DFT results

Ga(SO$_4$)F in P-1, (001)-oriented surface, terminated by half a plane of Ga, with O beneath, from the bulk band edges by r2SCAN => surface ionization energy 9.61 eV
SrZn(CO3)2 in R-3, (10-14) surface by r2SCAN+rVV10 => surface ionization energy 6.17 eV
Ba$_2$SiSe$_4$ in P2$_1$/m, (10-1)-oriented surface, Ba-terminated, with Se beneath, from the bulk band edges by r2SCAN+rVV10 => surface ionization energy 4.35 eV
CsNbO$_2$F$_2$ in Amm2, (100)-oriented surface by r2SCAN => surface ionization energy 4.02 eV
H2HgNCl in Pmma, sheet, 2 layers by sX-LDA => surface ionization energy 8.59 eV
Ti$_2$Ta$_2$O$_9$ (titanium tantalum oxide) in I4$_1$/amd, (103)-oriented surface by r2SCAN => surface ionization energy 7.24 eV
RbScGeCl6 in P312, #149, (11-20)-oriented surface, t_film = 13.3 Å by HSE06 => surface ionization energy 7.14 eV
SiO2 in P21/c, (001) surface, 4.1 Å film by r2SCAN+D3(BJ)-ATM => surface ionization energy 8.75 eV; vs experiment: SiO2 (amorphous): surface ionisation energy 9.4 eV
ZrS3 in Cmcm, (130) surface, ending in S over S (out of ZrS), Zr (out of ZrS), S and S, from the bulk band edges by HSE06 => surface ionization energy 6.22 eV
Ba6Mg7F26 in Immm, (011) surface, ending in F over Mg, from the bulk band edges by HSE06 => surface ionization energy 9.39 eV
Re$_4$PS$_8$Br$_2$ in P-1, (001)-oriented surface by r2SCAN+rVV10 => surface ionization energy 6.06 eV
aluminum vanadate (AlVO$_4$) in C222$_1$, (100)-oriented surface, Al-terminated, with 2 O beneath, from the bulk band edges by HSE06 => surface ionization energy 9.18 eV
alpha-lead chloride, (100)-oriented surface, 7.7 Å thick by HSE06 => surface ionization energy 7.29 eV
wolframite-type scandium niobate, (010)-oriented surface, terminated by 2 O, with Sc beneath, from the bulk band edges by r2SCAN => surface ionization energy 7.31 eV
LuBiO$_3$ (lutetium bismuth oxide) in C2/c, (11-1)-oriented surface, O-terminated, with BiO beneath, from the bulk band edges by r2SCAN => surface ionization energy 7.03 eV
BaNbO3 in P63/mmc, (10-11) surface, ending in BaO over Nb, from the bulk band edges by r2SCAN => surface ionization energy 2.25 eV
MnTe$_2$S$_6$ in C2/m, (100)-oriented surface, S-terminated, with Te beneath, from the bulk band edges by r2SCAN+rVV10 => surface ionization energy 5.74 eV
SrNb$_8$O$_{14}$ (strontium niobium oxide) in Pbam, (010)-oriented surface, terminated by half a plane of O, with O beneath, from the bulk band edges by HSE06 => surface ionization energy 6.19 eV
HfGeN$_2$O in Cc, (010)-oriented surface, 9.3 Å thick by SG4 (remark: doubtful: the cells may differ in a second way, such as a distortion that only some of them made, so their differences needn't come from the stated change) => surface ionization energy 4.32 eV
CdSn3Se4 in R-3m, (10-10) surface, 3.6 Å film by PBEsol => surface ionization energy 4.55 eV
half-Heusler TiIrSb in F-43m, (100) surface, ending in half a plane of Ir over TiSb, from the bulk band edges by r2SCAN => surface ionization energy 4.56 eV
TiGeTe$_4$, neutral tellurium on the titanium site (Te$_{Ti}$) in a sheet, calculated in a cell of 36 atoms by r2SCAN+D3(BJ) (remark: doubtful) => ionization energy 4.70 eV
lead zirconate (PbZrO$_3$) in R-3, (0001)-oriented surface, Pb-terminated, with 3 O beneath, from the bulk band edges by r2SCAN+rVV10 => surface ionization energy 4.84 eV
NaSr$_3$NbO$_6$ (sodium strontium niobium oxide) in R-3c, (01-12)-oriented surface, terminated by half a plane of NaSr, with O beneath, from the bulk band edges by HSE06 => surface ionization energy 3.88 eV
zinc tungstate (ZnWO$_4$) in P2$_1$/c, (001)-oriented surface, 10.3 Å thick by r2SCAN+rVV10 => surface ionization energy 7.59 eV
Zn$_3$Sb$_4$O$_6$F$_6$ in I-43m, (310)-oriented surface, terminated by F (out of O$_2$F$_2$), with O (out of O$_2$F$_2$), Sb, Zn$_2$F$_2$, Sb, OF$_2$ (out of O$_2$F$_2$) and ZnO$_2$ beneath, from the bulk band edges by r2SCAN => surface ionization energy 7.77 eV
Y$_2$VO$_4$(PO$_4$) in I-4m2, (100)-oriented surface, O-terminated, with O and Y$_2$VO$_4$P beneath, from the bulk band edges by HSE06 => surface ionization energy 8.65 eV
KCuO (potassium copper oxide) in I4/mmm, (110)-oriented surface by r2SCAN => surface ionization energy 2.74 eV
ordered Mg$_{0.25}$Hg$_{0.75}$Se in I-42m, (110)-oriented surface, MgHgSe$_2$-terminated, with Hg$_2$Se$_2$ beneath, from the bulk band edges by HSE06 => surface ionization energy 5.96 eV
TiO2(B) in C2/m, (110) surface, ending in O over O and Ti, from the bulk band edges by HSE06 => surface ionization energy 8.51 eV; vs experiment: TiO2 (P42/mnm): surface ionisation energy 8.2 eV ((110) face)
YAg$_3$P$_2$S$_8$ in C2/c, (100)-oriented surface, S-terminated, with Ag, S and S beneath, from the bulk band edges by r2SCAN => surface ionization energy 6.04 eV
Bi3Mn2Sb3O14 in R-3m, (11-20) surface, ending in half a plane of Bi2Sb2 over 2 O, from the bulk band edges by r2SCAN+U => surface ionization energy 4.74 eV